Simulation summary

Q: What does HSE06 hybrid DFT give for strontium magnesium molybdenum oxide [C2/m]?
A: The calculated smallest direct gap is 3.55 eV and the calculated E_gap with SO coupling is 3.54 eV.
In the lab, Sr2MgMoO6 (I4/m) shows a band gap of 2.7 eV (powder, diffuse reflectance).

Q: What does r2SCAN meta-GGA give for magnesium monosulfide [R3m]?
A: The calculated smallest direct gap is 4.14 eV.

Task: estimate the HSE06 hybrid DFT result for H2LiNSr2 [Pnma].
Answer: calculated smallest direct gap 2.47 eV and calculated E_gap with SO coupling 2.37 eV

Task: estimate the GW (G0W0 from r²SCAN) result for sulfur(VI) oxide [P21/c].
Answer: calculated smallest direct gap 9.58 eV, QP weight at the VBM 0.81 and QP weight at the CBM 0.85

Task: estimate the HSE06 hybrid DFT result for Cl6CsK2La [R3].
Answer: calculated smallest direct gap 6.74 eV and calculated E_gap with SO coupling 6.55 eV

Q: What does mBJ give for rhombohedral antimony(III) iodide [R-3] (r2SCAN+rVV10 optimized structure)?
A: The calculated smallest direct gap is 2.38 eV.
When it is measured, the band gap is 2.3 eV.

Q: What does HSE06 hybrid DFT give for Cs2HPO4·2H2O [P21/c]?
A: The calculated smallest direct gap is 6.55 eV and the calculated E_gap with SO coupling is 6.54 eV.

Task: estimate the HSE06 hybrid DFT result for ClNd3O8Si2 [C2/c] (remark: 4f levels left out).
Answer: calculated smallest direct gap 6.85 eV

Task: estimate the GW (G0W0 from r²SCAN) result for paradamite (AsHO5Zn2).
Answer: calculated smallest direct gap 5.53 eV, QP weight at the VBM 0.79, QP weight at the CBM 0.85, calculated E_gap with SO coupling 5.43 eV and calculated minimum vertical band gap in the presence of SOC 5.53 eV

Q: What does HSE06 hybrid DFT give for Mg4O5Zn [C2/c]?
A: The calculated smallest direct gap is 5.11 eV, the ρ is 4.30 g/cc and the formation energy with respect to competing phases is 23 meV atom⁻¹.

Q: What does HSE06 hybrid DFT give for Bi2CaF8 [C2/m]?
A: The calculated smallest direct gap is 5.99 eV, the calculated E_gap with SO coupling is 5.21 eV and the calculated minimum vertical band gap in the presence of SOC is 5.24 eV.

Q: What does HSE06 hybrid DFT give for BaWN3 [C2]?
A: The calculated smallest direct gap is 2.25 eV, the calculated E_gap with SO coupling is 1.62 eV and the calculated minimum vertical band gap in the presence of SOC is 2.26 eV.

Q: What does HSE06 hybrid DFT give for La4O12Zr3 [P-1]?
A: The calculated smallest direct gap is 5.28 eV and the calculated E_gap with SO coupling is 5.21 eV.

Q: What does HSE06 hybrid DFT give for copper indium disulfide [Cmmm]?
A: The calculated smallest direct gap is 1.07 eV.
Measurements on CuInS2 (I-42d) find a band gap of 1.56 eV (powder, optical transmission).

Q: What does HSE06 hybrid DFT give for Br8CsRbTl2 [I-4]?
A: The calculated smallest direct gap is 2.98 eV, the calculated E_gap with SO coupling is 2.86 eV and the calculated minimum vertical band gap in the presence of SOC is 2.86 eV.

Task: estimate the r²SCAN+U result for TlSrPuBr6 [P-31c].
Answer: calculated smallest direct gap 2.00 eV and calculated E_gap with SO coupling 1.83 eV